As measured, AlN (P63mc) has a volume of 10.43 Å³/atom (diffraction). With PET-MAD-S 1.6 (machine-learned potential), we obtain for AlN a volume per atom of 10 A^3/atom.

When Al0.5Ga0.5As (alloy, F-43m) at ambient pressure is measured, the thermal conductivity is 11 W/(m K) (alloy). With PET-OMat-S+D3(BJ) (machine-learned potential), we obtain for trigonal GaAlAs₂ (P3m1, #156) (at p = 4 GPa) an average lattice thermal conductivity at 300 K of 32.95 W/(m·K), a phonon thermal conductivity perpendicular to the c-axis at 300 K of 34.32 W/(m·K), a c-axis κ_lat at 300 K of 30.22 W/(m·K) and a mean κ_lat of the monoisotopic crystal at T = 300 K of 33.37 W/(m·K).

Calculations on cubic Mg₂OsH₆ (Fm3̄m, #225) with PBE yield a calculated lowest direct bandgap of 3.32 eV.

With r2SCAN, we obtain for otavite (CdCO₃) an ionisation energy of a hydrogen-like donor of 165.32 meV, an a_B* of a hydrogen-like donor of 5.0 angstrom and a static dielectric constant for point-charge screening of 9.7.

Calculations on tetragonal CrF₄ (I4₁md, #109) with r2SCAN yield a magnetization M of 0.0 Bohr magnetons per atom.

Calculations on epsilon-TiH2 (I4/mmm) with PW91 (remark: doubtful: it includes the strain energy of another functional's geometry) yield an E − E_fluorite of -2.24 meV per atom.

Calculations on orthorhombic CsInBr₄ (Pnma, #62) with r2SCAN+rVV10 yield a density ρ of 3.99 g/cm3, an energy above the lowest-energy combination of other phases of 41 meV per atom and an E_coh of 2.94 eV per atom.

Calculations on monoclinic Hg₂TeI₂ (Cc, #9) with r2SCAN with spin-orbit coupling yield a r2SCAN spin splitting at the valence band maximum of 17 meV, a valence-band-edge Rashba constant calculated with r²SCAN of 0.36 eV Å, a uniaxial share of the spin texture around the valence band maximum, calculated with r2SCAN of 95 %, a conduction-band-edge spin splitting calculated with r²SCAN of 4 meV and a Rashba coupling strength α_R at the bottom of the conduction band in r2SCAN of 0.25 eV Å.

Calculations on trigonal Nb₄N₃H₂ (P3̄m1, #164) with r2SCAN yield a G of 125 GPa and a Young modulus of 325 GPa.

With r2SCAN, we obtain for tetragonal LiAlW₂O₈ (P4̄m2, #115) a volume per atom of 13 A^3/atom.

Calculations on orthorhombic SrCu₅Sb₃ (Cmcm, #63) with r2SCAN yield a ΔE_f of -0.2 eV per atom.

Calculations on triclinic Mn₃CrO₈ (P1, #1) with r2SCAN+U yield a density ρ of 4.73 g/cm3.

With r2SCAN+rVV10, we obtain for rhombohedral RbSnCl₃ (R3c, #161) a calculated band gap of 3.5 eV.

Calculations on tetragonal Ba₃ZrTi₂O₉ (P4/mmm, #123) (biaxially strained by -3.6% in the (001) plane, cell otherwise fixed) with WC yield a hole effective mass (harmonic mean over directions) of 1.087 mₑ.

With PET-OMAD, we obtain for tetragonal ScNi₄H₄ (I4/m, #87) a thermal pressure coefficient at 300 K from a machine-learning potential of 9.75 MPa/K.

With SCAN, we obtain for KSr2AsBr2 (P-6m2) a hole effective mass (harmonic mean over directions) of 0.856 mₑ.

Calculations on orthorhombic KEuI₃ (Cmcm, #63) with PBE yield a calculated lowest direct bandgap of 0.89 eV.

With phonons alone in r2SCAN, at 300 K, we obtain for tetragonal RbK₃BH₄ (P4̄m2, #115) an electron λ_mfp (300 K, r2SCAN) of 25.8 nm.

With PET-OMat-S (machine-learned potential), we obtain for hexagonal WC (at p = 2.5 GPa) a lowest q = 0 optical phonon frequency ν_opt (minus sign if imaginary) of 574.5 cm⁻¹.

Calculations on triclinic Sr₃OI₃Br (P1̄, #2) with r2SCAN+rVV10 yield a density ρ of 4.49 g/cm3, an energy above the lowest-energy combination of other phases of 59 meV per atom and an E_coh of 4.11 eV per atom.

When Na2In2SiS6 (monoclinic, Cc) is measured, the density is 3.065 g/cm³ (single crystal, X-ray density). With r2SCAN+rVV10, we obtain for tetragonal Na₂In₂SiS₆ (I4̄2d, #122) a density ρ of 2.91 g/cm3, an energy above the lowest-energy combination of other phases of 45 meV per atom and an E_coh of 3.78 eV per atom.

With HSE06, we obtain for monoclinic Tl₂SrHfS₄ (C2/c, #15) a calculated lowest direct bandgap of 2.43 eV.

Calculations on GaAlO3 (R3m) with rev-vdW-DF2 yield a lowest q = 0 optical phonon frequency ν_opt (minus sign if imaginary) of 111.6 cm⁻¹.

With r2SCAN+D4, averaged at 300 K, we obtain for orthorhombic BiRhS (Pca2₁, #29) an average hole effective mass of 0.515 mₑ.